Compound & Space group & System & Theory & Remark & Result & measured \\
\hline
As4Si3 & #159 & -3.6% biaxial strain parallel to (0001) & r2SCAN & - & softest optical mode frequency at q = 0 (negative if unstable) 53.49 1/cm & - \\
CaO6SrZr2 & #44 & - & LAK & doubtful & reciprocal of the direction-averaged inverse hole effective mass 0.909 m0 & - \\
CaGePt & #62 & - & r2SCAN & - & volume 20 Å³ per atom & volume 19.59 Å³/atom (diffraction) \\
La2MgMnO6 & #14 & double counting: following, kelvin: 1200 & PBEsol+DMFT at 1200 K, paramagnetic & - & band gap of the paramagnetic state from DMFT 3.0 eV; DMFT long-time local moment along one axis in the paramagnetic state, maximum over sites 2.9 μB; largest DMFT instantaneous local moment m_inst along the spin quantisation axis 3.14 μB & - \\